DFT results

crystal & symmetry & case & theory & remark & result & expt. \\
\hline
ZrPtCuIn & F4̄3m, #216 & - & DFT (r2SCAN) & - & shortest Pt–In distance 2.82 Å; shortest Zr–Cu distance 2.82 Å & - \\
Hf8Sn7GeO32 & Fmmm & - & r2SCANh & - & volume 12.1 Å^3/atom & - \\
NiCoCr₄S₈ & F4̄3m, #216 & (110) face, terminated by a half-occupied layer of S, with a half-occupied layer of Cr, a half-occupied layer of S and NiCoCr₂S₄ beneath & DFT (r2SCAN) & - & vacuum work function 5.42 eV & - \\
BaPdSi & P2₁3, #198 & - & HSE06 + SOC & - & number density of carriers of each sign without doping at 300 K 9.6e+20 per cm³; number density of carriers of each sign without doping at 600 K 9.9e+20 per cm³; number density of carriers of each sign without doping at 900 K 1e+21 per cm³ & - \\
ScZrTi₂Sb₂ & I4mm, #107 & - & DFT (r2SCAN) & - & lowest zone-center optical phonon frequency (negative if imaginary) 97.82 1/cm & - \\
MgScHfS₄ & Imma, #74 & - & DFT (r2SCAN) & - & formation energy -1.86 eV/atom & - \\
CaTe₂O₅ & P2₁/c, #14 & chlorine substitutional on oxygen, 4e site, x = 0.48, y = 0.61, z = 0.09, in the growth limit that most favours the defect & r2SCAN with HSE06 band edges & - & E_form (E_F at midgap) 0.96 eV & - \\
B8 BaO & - & (112̄0) biaxial strain, ε = -1% & hybrid DFT (HSE06) & - & theoretical smallest direct gap 3.820 eV; E_strain 1.740 meV per atom; mean in-plane normal stress in the tension-positive convention -1.367 GPa & unstrained BaO (NaCl type, Fm-3m): smallest direct gap 3.98 eV (single crystal, 2 K, direct gap at X point) \\
SnO & P212121 & - & DFT (r2SCAN) & - & elastic constant C11 39.1 GPa; elastic constant C12 13.4 GPa; elastic constant C13 18.5 GPa; elastic constant C22 35.0 GPa; elastic constant C23 20.1 GPa; elastic constant C33 51.1 GPa & - \\
V5Cr4Mn & P4/mmm & - & DFT (r2SCAN) & - & magnetic moment at the Mn site 2.19 μB & - \\
Cs₂PoI₆ & I4/m, #87 & - & DFT-PBEsol & - & G_H 3.70 GPa; aggregate Young's modulus Y (VRH) 10.01 GPa; single-crystal elastic constant C11 19.24 GPa; single-crystal elastic constant C12 4.52 GPa; single-crystal elastic constant C13 10.16 GPa & - \\
Bi₂TeSe₂ & R3m, #160 & - & r2SCAN + SOC & - & r2SCAN E_g w/ SOC 0.07 eV & Bi2TeSe2 (alloy, R-3m): band gap 0.25 eV (ARPES at 10-80 K) \\
ZrNbAlC & P6̄m2, #187 & (112̄0) face, 7.9 Å thick & SOGGA & doubtful: it includes the strain energy of another functional's geometry & surface energy per unit area 2.55 J/m2 & - \\
Tb₂MgPt₂ & P4/mbm, #127 & neutral terbium-site vacancy, terbium-rich environment & DFT (r2SCAN) & - & defect formation enthalpy ΔH_f 3.41 eV & - \\
amorphous tin aluminum indium oxide (Al/(Sn+Al+In) = 0.35, In/(Sn+Al+In) = 0.21) & - & - & r2SCAN+rVV10 & a learned potential made the glass; this method failed its lab check; its conductivities tend to be low & k_AF (T = 600 K) 0.929 W/(m K) & - \\
Cd₃MgSe₂S₂ & R3m, #160 & 4:4 superlattice & DFT (r2SCAN) & - & conduction-band effective mass 0.16 m_0 & - \\
CuTa₄Se₈ & P6₃/mmc, #194 & - & DFT (r2SCAN) & - & EFG V_zz (Cu) 1.28 ×10²¹ V/m²; asymmetry parameter of the electric field gradient at Cu 0.00; magnitude of C_Q(Cu) 6.81 MHz; highest pure quadrupole resonance frequency of copper 3.41 MHz & - \\
BaAgP₃O₉ & P2₁2₁2₁, #19 & - & DFT (r2SCAN) & - & total (electronic + ionic) dielectric constant 6.8 & - \\
B2 MnZn & - & transition: Néel & r2SCAN disordered spins & - & T_N^MFA (disordered-spin method) 873 K & - \\
Mg5Zn2Sn & I4/mcm & - & DFT (r2SCAN) & - & wavelength of the reflectance dip 470 nm; reflectivity at the bottom of the spectral dip 74 % & - \\
Ag₂ZrF₇ & C2/c, #15 & - & DFT (r2SCAN) & - & E_VBM − E_VBM(opposite spin) 0.14 eV; conduction band edge splitting ΔE_c between spin channels 3.55 eV & - \\
EuAcMg₂ & P4/mmm, #123 & - & DFT (r2SCAN) & - & worst-axis ρ_0λ 41.6 ×10⁻¹⁶ Ω m² & - \\
SrNi₄Sn₁₂ & Im3̄, #204 & - & DFT (r2SCAN) & - & G 24.3 GPa; E 65.7 GPa; Poisson's ratio 0.35; theoretical density 7.42 g/cm^3; bulk modulus B 74.9 GPa; universal anisotropy factor A_U 1.7 & - \\
Sr3CaPtO6 & R-3c & at 600 K & DFT (r2SCAN) & - & intragranular κ_lat along the a axis (grain size 100 nm) 2.2 W/(m K); κ_L ∥ b (within one 100 nm grain) 2.2 W/(m K); intragrain lattice thermal conductivity along c for a grain size of 100 nm 3.0 W/(m K) & - \\
InS & R3̄m, #166 & [112̄0]–[0001] shear strain: +1.5% & rVV10 & - & lowest zone-center optical phonon frequency (negative if imaginary) 44.71 1/cm & - \\
Cs3ZrOF5 & I4mm & - & DFT (r2SCAN) & - & mean Bader basin volume V_Bader of Cs 37.3 Å^3; mean Bader basin volume V_Bader of Zr 10.2 Å^3; mean Bader basin volume V_Bader of O 21.3 Å^3; mean Bader basin volume V_Bader of F 17.6 Å^3 & - \\
Cs₂MgTe₂ & Ibam, #72 & - & r2SCAN + SOC & - & hole-band spin splitting 0.00 meV; valence-band spin-splitting strength α_v 0.00 eV Å; magnitude of the conduction-band spin splitting 0.00 meV; coefficient α of the linear-in-k spin splitting in the conduction band 0.00 eV Å & - \\
Mg₂Rh₄GaSn & P4/mmm, #123 & - & PBEsol + SOC & - & a-axis resistivity at 300 K 4.2 μΩ-cm; electrical resistivity along the c axis at 300 K 4.3 μΩ-cm & - \\
CuS₃Br & Pmna, #53 & - & DFT (r2SCAN) & - & average net Bader charge per Cu atom 0.58 e; average net Bader charge per S atom -0.01 e; average net Bader charge per Br atom -0.55 e & - \\
bixbyite In2O3 & Ia-3 & interstitial F next to interstitial F & PBE0 & F_i–F_i(+1) can rearrange into a lower defect; F_i–F_i can rearrange into a lower defect; F_i(+1) can rearrange into a lower defect; F_i can rearrange into a lower defect & E_b for Fᵢ⁰ + Fᵢ¹⁺ ⇌ (Fᵢ-Fᵢ)¹⁺ (isolated defects minus complex) 0.12 eV & - \\
MgCdHg₂S₄ & Pm, #6 & - & hybrid DFT (HSE06) & - & unit-cell parameter a 6.742 Å; lattice parameter b 4.151 Å; cell parameter along the c axis 7.145 Å; theoretical density 5.532 g/cm^3; average distance from each atom to its closest neighbor 2.505 Å; β angle of the conventional unit cell 90.05 ° & - \\
a-SiLaAlON (25 at.% Si, 10.5 at.% La, 1.9 at.% Al, 50.7 at.% O and 11.9 at.% N) & - & - & r2SCAN+rVV10 & a learned potential made the glass & mass per unit volume 3.78 g/cm^3 & - \\